DFT results

TeOF2 (P21); DFT (r2SCAN) (remark: signs depend on the cell's orientation); piezoelectric stress coefficient (e14) -0.16 C/m²; piezoelectric stress coefficient (e16) 0.22 C/m²; piezoelectric stress coefficient (e21) 0.20 C/m²; piezoelectric stress coefficient (e22) -0.45 C/m²; piezoelectric stress coefficient (e23) 0.16 C/m²; piezoelectric stress coefficient (e25) -0.38 C/m²
rhombohedral Ni$_{2}$CrAl$_{3}$O$_{8}$ (R$\bar{3}$m, No. 166); DFT-PBEsol; formation energy -2.17 eV per atom
tetragonal CoTa$_{2}$O$_{6}$ (P4$_{2}$/mnm, No. 136), at 600 kelvin; r2SCAN+U; lattice thermal conductivity within one 100 nm grain (a) 2.9 W/(m K); lattice thermal conductivity within one 100 nm grain (b) 2.9 W/(m K); lattice thermal conductivity within one 100 nm grain (c) 2.6 W/(m K)
trigonal CuAmSe$_{2}$ (P3m1, No. 156); DFT (r2SCAN); mean Bader basin volume (Cu) 15.2 Å³; mean Bader basin volume (Am) 20.9 Å³; mean Bader basin volume (Se) 29.9 Å³
monoclinic KPb$_{2}$OsO$_{6}$ (P2$_{1}$/c, No. 14); DFT (r2SCAN); net magnetic moment 0.10 μB per atom
triclinic NbVMnSe$_{4}$ (P1, No. 1); DFT-PBEsol; lattice constant a 6.792 Å; lattice constant b 6.908 Å; lattice constant c 7.057 Å
CsKAgSb (P21/m); r2SCAN+rVV10; bulk modulus 20 GPa
monoclinic Rh$_{3}$Ir$_{7}$ (C2/m, No. 12); DFT (r2SCAN); states at the Fermi level 0.96 per eV per atom
orthorhombic Zr$_{6}$RuRh$_{5}$ (Cmmm, No. 65); DFT (r2SCAN); volume 17.6 Å³ per atom
orthorhombic CH$_{3}$KN$_{2}$O (Pbca, No. 61); r2SCAN+rVV10; isochoric specific heat at 298 K 0.980 J/(g K)
orthorhombic Cd$_{2}$ZnSe$_{3}$ (Imm2, No. 44); Boltzmann equation in r2SCAN+rVV10; share of the lattice thermal conductivity that is tunnelling between modes at 300 K by the Boltzmann equation in r2SCAN 1.94 %; ratio of the best direction's lattice thermal conductivity to the worst's at 300 K by the Boltzmann equation in r2SCAN 1.17; lattice thermal conductivity in its worst direction at 300 K by the Boltzmann equation in r2SCAN 4.71 W/(m K); mean width of the phonons, as a share of their frequency, at 300 K by the Boltzmann equation in r2SCAN 2.32 %; mean lattice thermal conductivity at 300 K by the Boltzmann equation in r2SCAN 5.08 W/(m K) [measured: Cd2ZnSe3 (alloy, P63mc): thermal conductivity = 2.449 W/(m K) (295 K, photopyroelectric diffusivity and effusivity)]
hexagonal Zr$_{2}$N$_{2}$Te (P6$_{3}$/mmc, No. 194), (0001) biaxial strain, ε$_{∥}$ = +2%, ε$_{⊥}$ = 0; DFT-PBEsol; density of states within about 0.2 eV of the Fermi level 0.126 states/eV per atom; energy relative to the unstrained cell 14.05 meV/atom; mean in-plane stress, positive in tension 6.539 GPa